HSE06 hybrid DFT predicts that Zr$_{4}$Ta$_{4}$SiGe$_{3}$ (Pm) (on the lattice of Zr4Mo4SiGe3) has a calculated band gap of 0.00 eV.
r2SCAN meta-GGA gives Bi$_{2}$(SeO$_{3}$)$_{3}$ (P2$_{1}$/c) a calculated band gap of 3.98 eV.
HSE06 hybrid DFT predicts that CsH$_{3}$ (Cmcm) has a calculated band gap of 3.90 eV.
r2SCAN+rVV10 predicts that Ag$_{2}$PdCl$_{5}$ (Cmcm) has a calculated band gap of 0.00 eV.
HSE06 hybrid DFT gives Na2In2GeSe6 (Cc) a calculated band gap of 2.50 eV. Experiment gives it an optical gap of 2.47 eV (at an unstated temperature).
r2SCAN meta-GGA gives SmCuTeS (Pbca) (remark: 4f levels left out) a calculated band gap of 0.25 eV.
GW (G0W0 from HSE06) predicts that Li$_{2}$HgGeS$_{2}$Se$_{2}$ (Fmm2) (+2% biaxial strain in the (001) plane, other dimensions held) has a calculated band gap of 2.58 eV.
r2SCAN meta-GGA predicts that SrNiPaS$_{3}$ (Cmcm) has a calculated band gap of 0.26 eV.
GGA-PBEsol gives ScInGaN$_{3}$ (P3m1) (+1.5% uniaxial strain along [0001], other dimensions held) a calculated band gap of 1.48 eV.
HSE06 hybrid DFT predicts that Zn4GeO6 (P3) has a calculated band gap of 3.39 eV.
HSE06 hybrid DFT gives HfSe2S (P21/m) a calculated band gap of 1.24 eV.
r2SCAN meta-GGA gives LaRuGe (P2$_{1}$/c) a calculated band gap of 0.00 eV.
HSE06 hybrid DFT predicts that a (100)-oriented surface of HgTlCl (P4/nmm) (10.9 Å film) has a calculated band gap of 1.36 eV.
HSE06 hybrid DFT predicts that Y$_{7}$PS$_{5}$ (C2/m) has a calculated band gap of 0.00 eV.
HSE06 hybrid DFT gives BaLaFeTiO$_{6}$ (Pma2) a calculated band gap of 2.74 eV.
optB88-vdW gives LiCuHfBr$_{6}$ (R3) (+0.75% shear strain between [1-100] and [0001]) a calculated band gap of 1.93 eV.